First-principles data

Formula; Symmetry; Case; Theory; Remark; Result; measured
HfSi2C3; Imm2; -; PBE0-1/3; -; calculated Eg 2.4 eV; -
BaAu12Al6; R-3m; -; r²SCAN; -; (ρλ)_max (worst transport axis) 19.2 ×10⁻¹⁶ Ω m²; -
BaNbO2N; P4mm; -; r²SCAN; -; "⟨V_Bader⟩(Ba) 22.0 Å^3; ⟨V_Bader⟩(Nb) 10.0 Å^3; ⟨V_Bader⟩(O) 13.2 Å^3; ⟨V_Bader⟩(N) 14.9 Å^3"; -
V2Fe3Zn; P4/mmm; -; r²SCAN; -; "real part of the dielectric constant at a wavelength of 633 nm 1.5; imaginary permittivity ε″ at 633 nm 30"; -
Zr2FePdBi2; I-42d; -; r2SCAN+SOC; The undoped crystal's own electrons and holes change the coefficient by 10 μV/K or more up to 10¹⁸ per cm³ at 600 K and up to 10¹⁹ at 900 K, and the second set's often at heavier doping and lower temperature too. Those values, of which some even have their sign reversed, hang on the gap, and on giving electrons and holes the same relaxation time. HSE06 gives these bands a gap of 1.00 eV; "undoped electrical conductivity over relaxation time along the a axis at 600 K 0.0099 ×10¹⁸ per Ω m s; undoped electrical conductivity over relaxation time along the a axis at 900 K 0.21 ×10¹⁸ per Ω m s; intrinsic c-axis conductivity per unit relaxation time (σc/τ) at T = 600 K 0.0038 ×10¹⁸ per Ω m s; intrinsic c-axis conductivity per unit relaxation time (σc/τ) at T = 900 K 0.078 ×10¹⁸ per Ω m s"; -
Ti6Co5Ir; Immm; -; r²SCAN; -; "DOS at the Fermi level (SOC included) 0.61 per eV per atom; cohesive energy with SOC 5.31 eV per atom"; -
SiO2 (001) [P4_12_12] on an orthorhombic AlGaN2 (010) [wurtzite (10-10)] substrate; -; -; r2SCAN+rVV10; -; shortest film–substrate distance 1.74 Å; -
Ga2N; P63mc; -; r²SCAN; -; average DOS within approximately ±0.2 eV of the Fermi level 0.139 states/eV per atom; -
ZnSnAsP; R3m; electron carriers; HSE06+SOC; -; "(S²σ/τ)_max at T = 300 K 9.6 ×10¹⁰ W/(m K² s); (S²σ/τ)_max at T = 600 K 29 ×10¹⁰ W/(m K² s); (S²σ/τ)_max at T = 900 K 52 ×10¹⁰ W/(m K² s)"; -
BSeCl; Amm2; +2% [010] uniaxial strain; HSE06+D3; -; "calculated minimum direct band gap 2.965 eV; ΔE vs. the undeformed cell 0.234 meV/atom; σ_uniaxial (tensile > 0) 0.190 GPa"; -
MgAl2O4; Pnma; -; r²SCAN; -; "density of states effective mass for electrons 0.39 m_0; effective conduction band density of states (300 K) 6.2e+18 cm^-3; ΔE to next CB 1.62 eV; effective hole mass 1.6 m_0; density of states effective mass of holes 2.1 m_0; VB effective density of states at 300 K 7.7e+19 cm^-3"; -
PdZn/SiGe (110) stack; -; -; r2SCAN with HSE06 band edges; this method failed its lab check; "electron barrier height 0.69 eV; hole barrier height 0.34 eV"; -
LaIrAl; Pnma; -; r²SCAN; -; bulk modulus 94 GPa; -
BaIrAl2; R-3m; -; r²SCAN; -; Fermi-level density of states 0.64 per eV per atom; -
rock-salt TlBr; Fm-3m; -; r2SCAN+rVV10; -; bulk modulus 22 GPa; TlBr (Pm-3m): bulk modulus 22.4 GPa
AgSCN; C2/c; electron carriers; HSE06+SOC; -; "S (900 K, doping 1e+18 cm⁻³) -698 uV/K; S (900 K, doping 1e+19 cm⁻³) -500 uV/K; S (900 K, doping 1e+20 cm⁻³) -307 uV/K; S (900 K, doping 1e+21 cm⁻³) -148 uV/K"; -
Zn2SnPbSb4; I-4; -; HISS; -; energy of mixing ΔE_mix (reference states: ZnSnSb2 and ZnPbSb2, both in space group I-42d) 0.731 meV/atom; -
WMo11; Immm; -; r²SCAN; -; calculated Eg 0.0 eV; -
wurtzite InSb; P63mc; -; HSE06 with spin-orbit coupling; -; "Eg (HSE06+SOC) 0.10 eV; E_inv (HSE06, negative for inverted bands) 0.10 eV"; -
NiSeO3; Pnma; -; r2SCAN+U; -; "principal EFG component Vzz at the Ni site -2.14 ×10²¹ V/m²; η of the EFG at Ni 0.87; Ni NQCC (absolute value) 8.38 MHz; highest pure quadrupole resonance frequency of nickel 4.69 MHz; principal EFG component Vzz at the Se site -36.8 ×10²¹ V/m²; η of the EFG at Se 0.10"; -
C30H40FeN2S6; P-1; -; r2SCAN+rVV10; -; "energy above hull (E_hull) 134 meV/atom; cohesive energy (E_coh) 4.60 eV per atom; calculated density 1.45 g/cm³"; -
Cs2AgBiBr6; Fm-3m; -; BEEF-vdW; -; "rigidity modulus μ of the isotropic aggregate 7.13 GPa; Young's modulus (isotropic average) 19.0 GPa; isotropic Poisson ratio ν 0.330; C11 28.2 GPa; C12 13.7 GPa; C13 13.7 GPa"; Young's modulus 22.6 GPa, C11 40.2 GPa (single crystal, 293 K, Brillouin light scattering), C12 17.6 GPa (by inelastic x-ray scattering, on a single crystal)
In3Te; P4/mmm; -; r2SCAN+rVV10; -; "principal EFG component Vzz at the Te site 8.13 ×10²¹ V/m²; η of the EFG at Te 0.00"; -
CuZn2AlSe4; Pmn21; -; r²SCAN; -; "calculated density 5.02 g/cm³; decomposition energy (negative if stable) 5 meV/atom; cohesive energy (E_coh) 3.36 eV per atom"; -
YPtGe; Pnma; -; r²SCAN; -; "lattice vibrational free energy at 50 K 24 meV/atom; lattice vibrational free energy at 100 K 19 meV/atom; lattice vibrational free energy at 200 K -4 meV/atom; lattice vibrational free energy at 298 K -39 meV/atom; lattice vibrational free energy at 600 K -190 meV/atom; lattice vibrational free energy at 1000 K -449 meV/atom"; -
orthorhombic NdBO3; -; -; r²SCAN; -; "shear modulus of elasticity 58 GPa; Young's modulus (Y) 151 GPa"; -
Sn3BrF5; P2_1/c; -; r²SCAN; -; "ε∞ 3.91; ionic contribution to the dielectric constant 23.0; refractive index 1.98; birefringence Δn 0.044; normal-incidence reflectivity from ε∞ 0.108; optical polarizability 20.7 Å³ per formula unit"; -
Ti2MoSi6; C222; -; r²SCAN; metallic, and in good metals electrons carry most of the heat; "electronic thermal conductivity LσT at 300 K (Wiedemann–Franz) 43 W/m·K; bulk/shear modulus ratio 1.17; P-wave velocity VP 8.71 km s⁻¹; shear wave velocity 5.51 km s⁻¹; average sound velocity 6.06 km s⁻¹; TD 754 K; minimum lattice thermal conductivity 1.9 W/m·K"; -
Sc3ZnO; P6_3/m; -; r²SCAN; -; Fermi-level density of states 0.29 per eV per atom; -
NaPaCl6; R-3; -; r2SCAN+rVV10; -; "Pa–Cl nearest-neighbor distance 2.55 Å; Na–Cl nearest-neighbor distance 2.78 Å"; -
SrPd2GeSi; I4mm; -; r²SCAN; -; Fermi-level density of states 0.54 per eV per atom; -
SiGe; Amm2; [100], [001] shear strain component = +4.5%; GFN1-xTB (tight binding); -; "ΔE vs. the undeformed cell 7.028 meV/atom; σ_shear 2.165 GPa"; -